Calculated properties

Crystal; Symmetry; Case; Method; Result; measured
LaRuGe; P4/nmm; -; r2SCAN; "C33 81.73 GPa; C44 19.51 GPa; ν_VRH 0.282; polycrystalline longitudinal sound velocity 3.961 km/s; S-wave velocity of the polycrystalline material 2.182 km/s; Debye characteristic temperature from elastic data 257.5 K"; -
Pb2H2O2ClBr; P3m1; -; PBEsol; "C33 70.31 GPa; C44 11.46 GPa; highest Γ-point phonon frequency of the simulation cell 3585 cm⁻¹; median photon energy hν for optical transitions 5.810 eV; ν_VRH 0.370; polycrystalline longitudinal sound velocity 3.083 km/s"; -
hcp erbium; -; -; BEEF-vdW; "C33 92.6 GPa; C44 29.0 GPa; C66 29.7 GPa"; C33 = 85.5 GPa (hcp, single crystal, 298 K, adiabatic), C44 = 28.1 GPa (hcp, single crystal, 298 K, adiabatic)
cubic potassium tantalate; -; -; BEEF-vdW; "C33 400 GPa; C44 100 GPa; C66 100 GPa"; C44 = 109 GPa (at room temperature)
BaPdInSi2; I4mm; -; PBEsol; "C33 122.7 GPa; C44 33.18 GPa; direction-averaged Drude plasma frequency 4.205 eV; ab-plane unscreened plasma frequency 4.121 eV; unscreened plasma frequency along c 4.370 eV; product of resistivity and electron mean free path, averaged over directions 20.34 10⁻¹⁶ Ω m²"; -
CaLaPTe; R3m; -; LDA; "C33 90.54 GPa; C44 44.10 GPa; ν_VRH 0.246; polycrystalline longitudinal sound velocity 4.649 km/s; S-wave velocity of the polycrystalline material 2.699 km/s; Debye characteristic temperature from elastic data 292.5 K"; -
Mg4IrPtAl2; P-6m2; -; PBEsol; "C33 122.5 GPa; C44 49.60 GPa; ν_VRH 0.292; polycrystalline longitudinal sound velocity 5.011 km/s; S-wave velocity of the polycrystalline material 2.718 km/s; Debye characteristic temperature from elastic data 348.0 K"; -
CsPdO6Br; P312; -; PBEsol; "C33 63.84 GPa; C44 11.87 GPa; ν_VRH 0.308; polycrystalline longitudinal sound velocity 4.384 km/s; S-wave velocity of the polycrystalline material 2.309 km/s; Debye characteristic temperature from elastic data 303.4 K"; -
rhombohedral potassium niobate; -; -; vdW-DF-cx; "C33 237.1 GPa; C44 37.43 GPa; ν_VRH 0.335; polycrystalline longitudinal sound velocity 6.699 km/s; S-wave velocity of the polycrystalline material 3.334 km/s; Debye characteristic temperature from elastic data 471.4 K"; -
RbInO2; R-3m; -; PBEsol; "C33 171.6 GPa; C44 39.15 GPa; ν_VRH 0.283; polycrystalline longitudinal sound velocity 5.037 km/s; S-wave velocity of the polycrystalline material 2.771 km/s; Debye characteristic temperature from elastic data 370.5 K"; -
dicalcium cuprate (Ca2CuO3); Immm; -; HSE06+D3; "C33 299 GPa; C44 124 GPa; C66 48.3 GPa"; -
Ta4AlC3; P6_3/mmc; -; vdW-DF2; "C33 332 GPa; C44 151 GPa; C66 127 GPa"; -
paraelectric cesium dihydrogen phosphate; -; -; revPBE+D3; "C33 33.3 GPa; C44 8.1 GPa; C66 6.2 GPa"; -
GeCO4; I-4; -; vdW-DF2; "C33 101.4 GPa; C44 50.12 GPa; ν_VRH 0.254; polycrystalline longitudinal sound velocity 5.583 km/s; S-wave velocity of the polycrystalline material 3.207 km/s; Debye characteristic temperature from elastic data 466.8 K"; -
NiZnAs; P4/nmm; -; PBEsol; "C33 241.9 GPa; C44 47.30 GPa; ν_VRH 0.325; polycrystalline longitudinal sound velocity 4.840 km/s; S-wave velocity of the polycrystalline material 2.467 km/s; Debye characteristic temperature from elastic data 340.6 K"; -
Sc5IrGa2; I4/mmm; at the lattice parameters of Ti5IrGa2; PBEsol; "C33 167.3 GPa; C44 89.20 GPa; ν_VRH 0.406; polycrystalline longitudinal sound velocity 5.143 km/s; S-wave velocity of the polycrystalline material 2.044 km/s; Debye characteristic temperature from elastic data 278.8 K"; -